First-principles data

- BCl₂O₃RbZn₂ in R32, vacant Rb site: r2SCAN with HSE06 band edges transition level above valence band (0/-1) 1.29 eV, transition level below conduction band (0/-1) 4.32 eV
- CN₃Ti₅ in R3̄m: r2SCAN meta-GGA shear modulus 131 GPa, Young's modulus 336 GPa
- AgCu₄Pt₄Ti in Pmmm: TM volume 13.8 Å³/atom
- Cu₃MnS₂Te₂ in Cmm2: r2SCAN meta-GGA shear modulus 18.7 GPa, Young's modulus 47.8 GPa, Poisson ratio 0.28, density 5.26 g/cm³, hydrostatic bulk modulus 34.5 GPa, universal anisotropy index 0.31
- Pb3MnBr6Cl2 in C2/m: r2SCAN+U+rVV10 electron density of states mass 0.62 m_e, effective density of conduction states at 300 K 1.2e+19 per cm³, distance to the next conduction band of its spin 0.05 eV, hole mass 2.0 m_e, hole density of states mass 3.7 m_e, effective density of valence states at 300 K 1.8e+20 per cm³
- IrPSb in P2₁/c, (0 1 0) facet, 6.2 Å film: TM surface electron affinity 4.52 eV
- Br₆CdPaTl in P3̄1c: r2SCAN+rVV10 formation energy -1.20 eV/atom
- beta-O₄SiSr₂ in P2₁/c, Al-for-Si substitution: r2SCAN with HSE06 band edges transition level above valence band (0/-1) 1.37 eV, transition level below conduction band (0/-1) 4.97 eV
- non-crystalline O-Hf-Si (16.7 at.% Hf and 16.7 at.% Si, balance O), Hf-on-Si antisite, mean over sites: r2SCAN meta-GGA (remark: the same calculation in HSE06 failed its lab check; a learned potential made the glass) transition level above valence band (+1/0) -0.01 eV, transition level above valence band (0/-1) 4.38 eV
- C₃Nb₄Ta₂ in Cm, neutral vacant Nb site (site 3 of 4), 27-atom cell, from the pure elements: r2SCAN+SOC (remark: doubtful: it includes the strain energy of another functional's geometry) formation energy 5.06 eV
- Fe₉Ge in C2/m: r2SCAN meta-GGA elastic constant (C11) 269 GPa, elastic constant (C12) 131 GPa, elastic constant (C13) 119 GPa, elastic constant (C22) 317 GPa, elastic constant (C23) 72.6 GPa, elastic constant (C33) 332 GPa
- Cmcm TaB(010) on I23 Bi12GeO20(100): r2SCAN+rVV10 with HSE06 band edges (remark: this method failed a lab check: a barrier's change between two metals on one substrate) hole barrier 2.80 eV
- Au₂Ti in I4/mmm, +2.4% biaxial strain in the (100) plane: r2SCAN meta-GGA lowest optical phonon at the zone centre (negative if imaginary) 108.2 cm⁻¹
- PbP7 in P21/c: r2SCAN meta-GGA distance to the next valence band 0.00 eV
- Nb2RuCo3 in R-3m: DFT (PBEsol) volume 12.9 Å³/atom
- N₄Th₃ in R3̄m: r2SCAN meta-GGA energy above hull 0.0 meV/atom, cohesive energy 7.12 eV/atom, density 10.5 g/cm³, formation energy with spin-orbit coupling -1.841 eV/atom [experiment: density = 10.54 g/cm³ (Al4C3 type, 298 K, X-ray density, X-ray powder diffraction), formation enthalpy = -1315 kJ/mol (298.15 K, National Bureau of Standards evaluation of thermochemical measurements)]